Simulation summary

r²SCAN+rVV10 predicts that a B1 LiF(100)/cubic BaO(100) stack, fit 2 has an interfacial work of separation of 0.412 J m-2, a shortest interatomic distance across the interface of 1.96 angstrom and an interfacial dipole energy of 0.571 eV. DFT (LDA) predicts that Sc₂GeSb₂Te₇ (space group P-3m1) has a bulk modulus B_0 of 36 GPa. DFT-r2SCAN predicts that Ag₂InBSe₄ (space group I-4) has a total magnetic moment per atom of 0.00 μB/atom. HSE06 + spin-orbit coupling gives Sb₂SeS₂ (space group R-3m) an electrical conductivity per relaxation time σ/τ of the undoped material at 600 K of 0.0047 ×10¹⁸ per Ω m s and an electrical conductivity per relaxation time σ/τ of the undoped material at 900 K of 0.11 ×10¹⁸ per Ω m s. DFT-r2SCAN predicts that Hf3ZnGa3 (space group C2/m) has a calculated bandgap energy of 0.00 eV. DFT-r2SCAN predicts that Lu6As2Sb3Bi (space group C2/m) has a theoretical density of 9.214 g/cm^3, an average distance from each atom to its closest neighbor of 2.916 angstrom, an a of 18.40 angstrom, a cell length b of 4.215 angstrom, a c-axis lattice parameter of 8.472 angstrom and an angle β between the conventional lattice vectors a and c of 103.3 °. r²SCAN+rVV10 gives orthorhombic InS (space group Pnnm) a calculated min. direct gap of 2.01 eV. As measured, it has a smallest direct gap of 2.58 eV (orthorhombic, single crystal, 10 K, optical absorption). r²SCAN+rVV10 gives Cs2MgU2S6 (space group C2/m) an electric field gradient V_zz at Cs of -14.5 ×10²¹ V/m², an asymmetry parameter of the electric field gradient at Cs of 0.04, a Cs NQCC (absolute value) of 1.20 MHz, a highest pure quadrupole resonance frequency of cesium of 0.257 MHz, an electric field gradient V_zz at Mg of -0.36 ×10²¹ V/m² and an asymmetry parameter of the electric field gradient at Mg of 0.64. r²SCAN with HSE06 band edges gives a Ni-for-Zn substitution in AgZn₃GaS₅ (space group P1) (1a site at (0.01, 0.79, 0.41)) (remark: further charges may be stable) a no. of unpaired electrons for defect charge +1 of 3, a no. of unpaired electrons for defect charge 0 of 2 and a no. of unpaired electrons for defect charge -1 of 1. DFT-r2SCAN gives lautite (CuAsS) (for T = 300 K) a percentage ratio of third-order to harmonic forces under classical thermal sampling of 21, a percentage of the inverse lifetime of heat-carrying phonons due to four-phonon collisions of 11 and a coherences' conductivity κ_C as a percentage of total lattice thermal conductivity of 1. DFT-PBEsol predicts that Ti2Ir (space group Fd-3m) (on the lattice of Ti2Co) has a calculated bandgap energy of 0.00 eV. HSE06 + spin-orbit coupling gives electrons as charge carriers in Sr₂Ca₂Bi₂Se (space group I4/mmm) a S (600 K, doping 1e+18 cm⁻³) of -286 μV/K and a S (600 K, doping 1e+20 cm⁻³) of -82 μV/K. DFT-r2SCAN predicts that Zr₂CuIn (space group I4/mmm) has a real relative permittivity (n² − k²) at 633 nm of 0.34 and an imaginary part of the dielectric constant at a wavelength of 633 nm of 16. DFT-r2SCAN gives La2FeNiGe4 (space group Amm2) an average volume of lanthanum atoms by Bader partitioning of 22.0 Å³, an average volume of iron atoms by Bader partitioning of 14.3 Å³, an average volume of nickel atoms by Bader partitioning of 14.5 Å³ and an average volume of germanium atoms by Bader partitioning of 21.4 Å³. DFT-r2SCAN predicts that TiTa₂Si (space group Cmcm) has a mean Bader effective charge Q_B of Ti of 1.21 e, a mean Bader effective charge Q_B of Ta of 0.21 e and a mean Bader effective charge Q_B of Si of -1.64 e. r²SCAN+rVV10 gives P-3m1 TiSe2(0001) on Fm-3m CaTe(100) (remark: this method failed a lab check: work of separation) an interfacial work of separation of 0.34 J m-2.